Calculated properties

formula; symmetry; case; theory; result; experimental value
C15H12N10O2; P-1; -; r²SCAN+rVV10; "number of electrons in occupied 2p states per N atom 3.3; occupied N 2p band centre relative to the VBM -4.07 eV"; -
PdCuZnAl; P4mm; -; r2SCAN; resistivity × MFP, worst axis 9.01 ×10⁻¹⁶ Ω m²; -
Cd4TeSe3; P-43m; -; r²SCAN+rVV10; "mean Cd on-site force constant 85 N/m; mean Te on-site force constant 119 N/m; mean Se on-site force constant 112 N/m"; -
CoB; Cmcm; -; r2SCAN; "450 nm reflectance 49 %; 550 nm reflectance 54 %; 633 nm reflectance 53 %; 650 nm reflectance 52 %"; -
Nb6GaGe; Pm-3; -; r2SCAN; "ħω_p 3.97 eV; Fermi-surface rms average of vF 2.67 ×10⁵ m/s; ρλ 9.05 ×10⁻¹⁶ Ω m²"; -
Cu2HgGeTe3S; Cm; (110) surface; r²SCAN+rVV10; surface energy γ 0.5 J/m^2; -
TaN; P-62m; XPS Ta 4f signal, reference: tantalum, in space group 229; r2SCAN; "Fermi-level-referenced binding energy (BE) 24.19 eV; core-level shift 2.59 eV; ΔBE (initial-state contribution) 2.27 eV; final-state contribution to the core-level shift 0.32 eV"; -
CoBe5; F-43m; -; r2SCAN; "ħω_p 5.03 eV; Fermi-surface rms average of vF 4.29 ×10⁵ m/s; ρλ 8.87 ×10⁻¹⁶ Ω m²; transport spin polarisation -2 %"; -
Y3CuGeS7; P6_3; -; r2SCAN; "theoretical density 4.24 g/cc; formation energy ΔEcp relative to the most competing phases -16 meV per atom; cohesive energy 5.08 eV/atom"; density 4.314 g/cm³ (hexagonal, calculated from lattice parameters, X-ray diffraction)
YbPtGe2; Immm; -; r2SCAN; "imaginary dielectric function ε2 (interband only) at 0.5 eV 61; imaginary dielectric function ε2 (interband only) at 0.75 eV 52; imaginary dielectric function ε2 (interband only) at 1 eV 26; imaginary dielectric function ε2 (interband only) at 1.25 eV 21; imaginary dielectric function ε2 (interband only) at 1.5 eV 20; imaginary dielectric function ε2 (interband only) at 2 eV 16"; -
Cu2HgI4; P-42m; -; r²SCAN and r²SCAN+rVV10; "ε∞ 6.58; ε0 − ε∞ 3.01; refr. index 2.57; birefringence Δn 0.086; sub-bandgap reflectance 0.193; electronic contribution to the polarizability 35.2 Å³ per formula unit"; Cu2HgI4 (I-42m): refractive index 2.168 (film, at 1064 nm)
La3InO6; Cmc21; (110) surface, ending in O over La; r2SCAN; direction-averaged surface stress (tensile positive) 0.0 N/m; -